Calculated properties

B1 Ir2 in Fm-3m by GGA-PBE => theoretical band gap E_g 0.0 eV
InGaSe2 in R3m, sheet, 2 layers by MACE-MPA-0+D3(BJ) (machine-learned potential) => energy of cleavage 0.3 J/m2
LaHfNbO6 in P312 by GGA-PBE => net magnetic moment μ 0.0 μ_B/atom
Ag1 Au1 Pt1 in C2/c by LAK => theoretical band gap E_g 0.0 eV
C8 Cs3 in P-6m2 by r2SCAN+rVV10 => ΔH_f -0.1 eV atom⁻¹
As2 Ge1 Rb2 in Ibam by r2SCAN+rVV10 => ρ_calc 3.97 g/cc, decomposition energy (negative if stable) -36 meV/atom, atomization energy per atom 2.89 eV atom⁻¹
F2 Mn2 O1 in I-42d by r2SCAN+U => theoretical band gap E_g 2.4 eV
C1 Mo1 V1 in P3m1 by GGA-PBEsol (remark: without LO-TO splitting) => top zone-centre optical mode 685 cm-1
In4 Rb1 in I4/mmm by r2SCAN+rVV10 => net magnetic moment μ 0.0 μ_B/atom
Mg2ZnGa in Fm-3m by GGA-PBEsol => ΔH_f -0.1 eV atom⁻¹
MnP-type IrSi in Pnma by GGA-PBE => K_0 210 GPa
Ga2 La1 O6 Y1 in P4/mmm, at 6 GPa by GGA-PBEsol => unit cell dimension a 3.793 angstrom, length of lattice vector c 7.580 angstrom, ρ_calc 7.053 g/cc, mean distance to the closest neighbouring atom 2.045 angstrom, shortest O–neighbor distance in the first coordination shell 1.872 angstrom, maximum first-shell O–neighbour separation r_max 1.918 angstrom
Ca1 O5 Sc2 Sr1 in Cmcm by GGA-PBE => ρ_calc 4.15 g/cc, decomposition energy (negative if stable) 28 meV/atom, atomization energy per atom 6.26 eV atom⁻¹
Ag in Fm-3m by GGA-PBEsol => cell volume per atom 17 Å3/atom [experimental value: volume = 17.06 Å³/atom (diffraction)]
N2 Sc1 Y1 in P4/nmm by rVV10 (remark: doubtful: it includes the strain energy of another functional's geometry) => ΔH_f -1.9 eV atom⁻¹
Ba1 Nb2 O5 in Pmma by r²SCAN => minimum ħω_p over polarizations 3.26 eV, solar absorptivity of a planar surface 49 %, plasma frequency anisotropy ω_p,mid/ω_p,max along the principal axes 0.95